sellaite (MgF2) was studied in DFT-r2SCAN, where its Frohlich parameter (hole) equals 7.9 and its Fröhlich coupling constant α_e equals 3.2.
RuCs2F6 (space group Fm-3m, No. 225) was studied in mBEEF (remark: doubtful: it includes the strain energy of another functional's geometry), where its E_f equals -2.57 eV atom⁻¹.
Within r2SCAN+rVV10, the Pb3O4(100)/SiGe(110) interface is found to have a work of separation (WoS) of 2.29 J/m², a shortest interatomic distance across the interface of 1.62 angstrom and an interfacial dipole of 0.20 eV.
SnAlV4 (space group Cmmm, No. 65) was studied in r2SCAN with spin–orbit coupling, where its magneto-crystalline anisotropy energy density K_MCA equals 0.069 MJ/m³ and its anisotropy energy E_ani equals 0.0099 meV per magnetic atom.
Within r2SCAN+rVV10, Na2Sn3I8 (space group C2/m) is found to have an average volume per atom of 39.7 Å3/atom.
Within DFT-HSE06, Li5TaO5 (space group C2/m) is found to have an electronic dielectric constant of 3.24, a RI of 1.80, a birefringence δ of 0.062, an electronic zero-frequency reflectivity R(0) of 0.082 and an electronic polarizability of 10.9 Å³ per formula unit.
C11H10N2O2 (space group P21, No. 4) was studied in r2SCAN+rVV10, where its effective mass of holes in the b direction equals 3.6 mₑ and its hole effective mass along the a axis equals 9.3 mₑ.
Within r2SCAN+rVV10, Bi3Te2Se (space group P-3m1, No. 164) is found to have a mean net atomic charge of Bi from Bader analysis of 0.60 e, a mean net atomic charge of Te from Bader analysis of -0.46 e and a mean net atomic charge of Se from Bader analysis of -0.87 e.
Pb6Se2S3 (space group C2, No. 5) was studied in DFT-PBEsol, where its average volume per atom equals 27.8 Å3/atom.
Within r2SCAN+rVV10, the (10-1) surface of C8H8Br2CoN2S2 (space group C2/c) (ending in Br over 2 H) is found to have a surface relaxation Δz of the outer Br atoms (relative to the slab center, outward positive) of -0.09 angstrom.
Within DFT-r2SCAN, CaSrAsCl (space group R3m, No. 160) (remark: without LO-TO splitting) is found to have a highest Γ-point phonon frequency of 210 cm^-1.
Within r2SCAN+U, YVF6 (space group Fm-3m) (remark: has imaginary modes; without LO-TO splitting) is found to have a highest Γ-point phonon frequency of 639 cm^-1.
AlGaCoS4 (space group P4122, No. 91) was studied in DFT-r2SCAN, where its mean net atomic charge of Co from Bader analysis equals 1.02 e, its mean net atomic charge of Ga from Bader analysis equals 1.31 e, its mean net atomic charge of Al from Bader analysis equals 2.37 e and its mean net atomic charge of S from Bader analysis equals -1.18 e.
CuCe2CsS4 (space group Cmcm, No. 63) was studied in r2SCAN+rVV10, where its effective mass of electrons equals 1.20 mₑ.
SnGaAsO6 (space group P-31c, No. 163) (at 600 K) was studied in DFT-r2SCAN, where its phonon thermal conductivity in the a direction inside one 100 nm grain equals 6.7 W m⁻¹ K⁻¹, its grain-interior phonon thermal conductivity parallel to b at 100 nm grain size equals 6.7 W m⁻¹ K⁻¹ and its lattice thermal conductivity along the c axis within a single 100 nm grain equals 7.1 W m⁻¹ K⁻¹.
Within DFT-r2SCAN, CuRhFe2 (space group I4/mmm, No. 139) is found to have a bulk resistivity times mean free path along the axis where the product is largest of 9.98 ×10⁻¹⁶ Ω m² and a degree of spin polarization of the current of 45 %.
A (110) slab of Be2PdRh (space group Fm-3m, No. 225) was studied in DFT-PBEsol, where its surface energy γ equals 2.47 J/m².
Within DFT-r2SCAN, Co2CaSiAs (space group I4mm, No. 107) is found to have a 3d-projected local density of states at the Fermi level per eV per calcium atom of 0.26, a 3d-projected local density of states at the Fermi level per eV per cobalt atom of 0.72, a 3p-projected local density of states at the Fermi level per eV per silicon atom of 0.20, a 4s-projected local density of states at the Fermi level per eV per arsenic atom of 0.019 and a 4p-projected local density of states at the Fermi level per eV per arsenic atom of 0.27.
the BaF2(110)/Cu2O(110) interface was studied in r2SCAN+rVV10, where its shortest interatomic distance across the interface equals 2.08 angstrom.
Within r2SCAN shifted to the HSE06 gap, KF2 (space group C2, No. 5) is found to have a refractive index n (λ → ∞) of 1.46, an electronic dielectric constant of 2.14, an optical constant n at 589 nm of 1.49, a long-wavelength birefringence of 0.217, a Δn at 589 nm of 0.254 and an Abbe no. of 20.
Within r2SCAN+U+rVV10, CrOCl (space group Pmmn, No. 59) is found to have an E_above_hull of 24 meV/atom and a mass density of 3.62 g/cc. In the lab, it shows a density of 3.5 g/cm³.
Within DFT-r2SCAN, Cu9Ti2O22B6 (space group P-1, No. 2) is found to have a linear pressure coefficient of E_g of 2.8 meV/GPa, a computed band gap volume deformation potential of -0.10 eV, a computed direct band gap deformation potential ∂E_g,dir/∂ln V of -0.11 eV, a logarithmic derivative of the magnetic moment with respect to volume of -0.02 and an incompressibility K of 37.6 GPa.
Within DFT-r2SCAN, GaPt2Mg8 (space group C2/m, No. 12) is found to have a hyperbolic window width of 0.00 eV and an average interband contribution to Im(ε) in the 800–2500 nm range of 52.
Ru2TiO6 (space group P21/c, No. 14) was studied in DFT-r2SCAN, where its mass density equals 6.07 g/cc, its formation energy with respect to competing phases equals 32 meV/atom, its cohesive energy (E_coh) equals 5.69 eV atom⁻¹ and its DOS at E_F equals 0.23 per eV per atom.
SrPF (space group Cmcm, No. 63) was studied in DFT-HSE06, where its computed VBM–CBM gap equals 0.00 eV.
Within DFT-r2SCAN, Zn9Cu2Sc (space group I41/amd, No. 141) is found to have a bulk modulus B of 107 GPa.
Pt3Rh (space group Pmmn, No. 59) was studied in HSEsol, where its electronic density of states near the Fermi level (within about 0.2 eV) equals 0.815 states/eV per atom.
Within DFT-PBEsol, AgAsSe (space group Pnma, No. 62) is found to have an E_f of -0.02 eV atom⁻¹.
Within r2SCAN+rVV10, Nb2RbPSe10 (space group Pc, No. 7) is found to have an average volume per atom of 26.8 Å3/atom. When it is measured, the volume is 26.83 Å³/atom (293 K, diffraction).
TiWN2 (space group P4/mmm) was studied in DFT-r2SCAN, where its mass density equals 11.01 g/cc, its cohesive energy (E_coh) equals 6.45 eV atom⁻¹ and its DOS at E_F equals 0.50 per eV per atom.
Within r2SCAN+rVV10, the Pt2Si(101)/Nb(110) interface, fit 2 is found to have a work of separation (WoS) of 3.85 J/m², a shortest interatomic distance across the interface of 2.56 angstrom and a ΔΦ (film relative to the substrate) of 0.361 eV.
Within DFT-PBEsol, AlB4Sb5 (space group R3m, No. 160) is found to have a lowest zone-center optical phonon frequency (negative if imaginary) of 40.93 cm^-1.